{"compound": "BaAu2GeSe4", "space_group": "I222", "method": "r2SCAN", "mean atomic volume [Å³ per atom]": 28.4}
{"compound": "Rh2ZnGe", "space_group": "P4/mmm", "method": "PET-MAD-S 1.6 (machine-learned potential)", "mean atomic volume [Å³ per atom]": 13.6}
{"compound": "Hf2GaO", "space_group": "Cm, monoclinic", "method": "HISS", "mean atomic volume [Å³ per atom]": 15.3}
{"compound": "Sb2Te3", "space_group": "Cm", "method": "rVV10", "mean atomic volume [Å³ per atom]": 34.6, "observed": "Sb2Te3 (R-3m): volume = 31.97 Å³/atom (302 K, diffraction)"}
{"compound": "AuZn2Al", "space_group": "I-4m2, tetragonal", "method": "r2SCAN+SOC", "mean atomic volume [Å³ per atom]": 15.2}
{"compound": "HfZr4Co5", "space_group": "P4/mmm", "method": "r2SCAN", "mean atomic volume [Å³ per atom]": 16.4}
{"compound": "Rb2ZrClI3Br2", "space_group": "Cm, monoclinic", "method": "PET-MAD-S 1.6 (machine-learned potential)", "mean atomic volume [Å³ per atom]": 38.5}
{"compound": "Rb2HgZnF6", "space_group": "Fm-3m", "method": "r2SCAN", "mean atomic volume [Å³ per atom]": 16.0}
{"compound": "Nb2CrPd9", "space_group": "P4/mmm, tetragonal", "method": "r2SCAN", "mean atomic volume [Å³ per atom]": 15.2}
{"compound": "Sc2PtSn", "space_group": "P21/m, monoclinic", "method": "r2SCAN", "mean atomic volume [Å³ per atom]": 20.8}
{"compound": "Ca2Rh3As4", "space_group": "Fmmm, orthorhombic", "method": "r2SCAN", "mean atomic volume [Å³ per atom]": 19.4}
{"compound": "Ca4ZnSe5", "space_group": "I-4m2, tetragonal", "method": "PBEsol+U", "mean atomic volume [Å³ per atom]": 31.6}
{"compound": "MgNb2O6", "space_group": "Pbcn, orthorhombic", "method": "HSEsol", "mean atomic volume [Å³ per atom]": 11.1, "observed": "volume = 11.31 Å³/atom (diffraction)"}
{"compound": "C7H4BrN3O2", "space_group": "P21/c", "method": "r2SCAN+rVV10", "mean atomic volume [Å³ per atom]": 11.6}
{"compound": "Ba4Nb2O9", "space_group": "P63/m, hexagonal", "method": "r2SCAN", "mean atomic volume [Å³ per atom]": 17.7}
{"compound": "C7H4Cu2N6", "space_group": "P212121", "method": "r2SCAN+rVV10", "mean atomic volume [Å³ per atom]": 10.6}